{"compound": "HfTaSi (hafnium tantalum silicide)", "space_group": "Ima2", "method": "MACE-MPA-0 (machine-learned potential)", "lowest q = 0 optical phonon frequency ν_opt (minus sign if imaginary) [1/cm]": 75.96}
{"compound": "Th5Si4Te3", "space_group": "R3m", "method": "r2SCAN", "incompressibility [GPa]": 84}
{"compound": "GdRu2CP", "space_group": "Cmcm", "method": "r2SCAN", "magnetic moment [μ_B/atom]": 0.00}
{"compound": "wurtzite BP", "space_group": "P6₃mc", "method": "PET-OMAD-S (machine-learned potential)", "elastic-constant Debye temperature T_D [K]": 981.9, "measured": "BP (F-43m): Debye temperature = 985 K"}
{"compound": "Sb1 Te2 Ti1", "space_group": "P-3m1", "method": "r2SCAN+D4", "mean atomic volume [Å3/atom]": 29.3}
{"compound": "C15 CaAl2", "space_group": "Fd-3m", "method": "PBEsol", "lattice parameter a [Å]": 7.943, "theoretical density [g/cm³]": 2.493, "average distance from each atom to its closest neighbor [Å]": 2.970, "measured": "a = 8.02 Å (C15 Laves), density = 2.405 g/cm³ (X-ray density)"}
{"compound": "CsCl-type YZn", "system": "+2% biaxial strain parallel to (001)", "method": "PBE", "mean atomic volume [Å3/atom]": 23.0, "measured": "unstrained YZn (Pm-3m): volume = 22.90 Å³/atom (diffraction)"}
{"compound": "LiGeON", "space_group": "Pnma", "system": "temperature: 300", "method": "Boltzmann equation in PET-MAD, on a structure that the potential relaxed and DFT didn't", "isotropic average of the lattice thermal conductivity κ_l at 300 K from MLP-based BTE calculations [W m⁻¹ K⁻¹]": 22.00, "phonon thermal conductivity in the direction of highest conductivity at 300 K from Boltzmann transport calculations with an ML potential [W m⁻¹ K⁻¹]": 35.91, "lattice thermal conductivity along the least conductive direction at 300 K (BTE, machine-learned potential) [W m⁻¹ K⁻¹]": 10.91, "ratio of maximum to minimum directional lattice thermal conductivity at 300 K from the Boltzmann transport equation with a machine learning interatomic potential": 3.29, "Tr(κ_L)/3 of the isotope-pure crystal at 300 K from the phonon Boltzmann equation with an ML interatomic potential [W m⁻¹ K⁻¹]": 23.06, "mean frequency-normalised phonon linewidth at 300 K from MLIP-based Boltzmann transport [%]": 1.5}
{"compound": "Sr₄Mn₃O₁₀ (strontium manganese oxide)", "space_group": "Cmce", "method": "r2SCAN+U", "maximal altermagnetic spin-splitting energy [eV]": 0.07, "average AM spin splitting [eV]": 0.006, "stabilization energy of the best altermagnetic state over the best non-altermagnetic state [meV per magnetic atom]": 0.0}
{"compound": "VMo3O6", "space_group": "R3", "method": "r2SCAN+U+rVV10", "theoretical E_g^dir [eV]": 1.42}
{"compound": "N4 Sb1 Ta1 Zr2", "space_group": "P-6m2", "method": "MACE-MPA-0 (machine-learned potential)", "lowest q = 0 optical phonon frequency ν_opt (minus sign if imaginary) [1/cm]": -75.52}
{"compound": "InP with 15% GaP, doped with 10^19.2 cm⁻³ Mg, grown at 725 °C with anion share 0 and 10^−1.5 bar of hydrogen, annealed at 375 °C", "method": "VASP (PBEsol with hybrid band edges)", "log10 of the p-type carrier density in 1/cm³": 17.04, "log10 dopant solubility [cm^-3]": 18.83, "supersaturation in energy terms [eV]": 0.0512}
{"compound": "ZrTiCu2", "space_group": "P3m1", "method": "r2SCAN", "highest magnetic moment on any atom [μB]": 1.25, "magnetization [T]": 0.00, "absolute value of the spin polarization at E_F [%]": 0.0, "FM stabilisation energy against the most favourable competing order [meV per magnetic atom]": -14}
{"compound": "ordered In₀.₇₅Al₀.₂₅P", "space_group": "P3m1", "method": "PET-OMAD-S (machine-learned potential)", "VRH shear modulus G [GPa]": 31.99, "aggregate Young's modulus Y (VRH) [GPa]": 83.12, "elastic constant C11 [GPa]": 113.9, "elastic constant C12 [GPa]": 51.27, "elastic constant C13 [GPa]": 39.54, "elastic constant C33 [GPa]": 132.9}
{"compound": "Ru₅B₇ (ruthenium boride)", "space_group": "P-6m2", "method": "phonons alone in PBEsol, at 300 K", "electron mean free path at 300 K [nm]": 24.5}
{"compound": "SrMgSi (strontium magnesium silicide)", "space_group": "P-6m2", "method": "r2SCAN", "elastic constant C13 [GPa]": 14.46, "elastic constant C33 [GPa]": 58.09, "elastic constant C44 [GPa]": 19.51, "ν (Hill average)": 0.235, "polycrystalline longitudinal sound velocity [km s⁻¹]": 5.172, "polycrystalline shear wave velocity [km s⁻¹]": 3.044}
{"compound": "CrB-type YGe", "space_group": "Cmcm", "method": "PBE", "magnetic moment [μ_B/atom]": 0.00}
{"compound": "ScWC₂ (scandium tungsten carbide)", "space_group": "P6₃/mmc", "method": "r2SCAN", "theoretical density [g/cm³]": 9.48, "E_coh per atom [eV per atom]": 7.26, "density of states at the Fermi level [per eV per atom]": 0.74}
{"compound": "2H-BaCoO₃", "system": "u: 12.0, double counting: following, kelvin: 600", "method": "PBEsol+DMFT at 600 K with U = 12 eV, paramagnetic", "theoretical paramagnetic-phase band gap from dynamical mean-field theory [eV]": 0.0, "max. long-lived local moment m_z (DMFT, PM phase) [μB]": 1.0, "largest instantaneous local magnetic moment along one axis from DMFT [μB]": 1.59}
{"compound": "Li-Cu compound LiCu", "space_group": "Pm-3m", "method": "r2SCAN", "magnetic moment [μ_B/atom]": 0.00}
{"compound": "beta-Co", "method": "PBEsol", "remark": "doubtful", "VRH shear modulus G [GPa]": 120.4, "aggregate Young's modulus Y (VRH) [GPa]": 311.7, "elastic constant C11 [GPa]": 347.7, "elastic constant C12 [GPa]": 205.6, "elastic constant C44 [GPa]": 171.3, "ν (Hill average)": 0.295, "measured": "Young's modulus = 199.7 GPa (β (fcc), 298 K), C11 = 225 GPa (298 K), C12 = 160 GPa (298 K), C44 = 92 GPa (298 K), Poisson's ratio = 0.337 (β (fcc), 298 K); Co (hcp, P63/mmc): shear modulus = 76.4 GPa"}
{"compound": "PdTe₂ (palladium telluride)", "space_group": "P-3m1", "system": "+2.4% biaxial strain parallel to (0001)", "method": "r2SCAN", "mean atomic volume [Å3/atom]": 25.6, "measured": "unstrained PdTe2 (P-3m1): volume = 23.90 Å³/atom (113 K, diffraction)"}
{"compound": "zincblende GaAs", "space_group": "F-43m", "system": "applied [110]–[001] shear of +1.5%", "method": "PBE+D3(BJ)", "effective mass of electrons [m₀]": 0.02, "measured": "unstrained GaAs (zinc blende, F-43m): electron mass = 0.067 m_e (literature value)"}
{"compound": "Ti-Mo compound TiMo₂", "space_group": "I4/mmm", "method": "EAM (force field)", "remark": "without LO-TO splitting", "ω_max(Γ) [1/cm]": 273}